DFT results

Compound  Space group  System  Functional  Result  observed
Cu2HgBrCl2I  P1  +1.6% biaxial strain in the (001) plane, other dimensions held  HSE06  lowest optical phonon at the zone centre (negative if imaginary) 32.18 cm⁻¹  -
ZrIr2Co  P4/mmm  -3.6% biaxial strain in the (100) plane  r2SCAN  volume 14.0 Å³ per atom  -
silver chromium diselenide  P-3m1, #164  -  r2SCAN  magnetic moment 0.75 μB per atom  AgCrSe2 (hexagonal delafossite-type, polar R3m): saturation moment per atom 0.7 μB (single crystal, in a saturating field, pulsed-field magnetization)
CdTe(001) contacted by PdSn₃  -  -  r2SCAN  interface energy 0.33 J/m²  -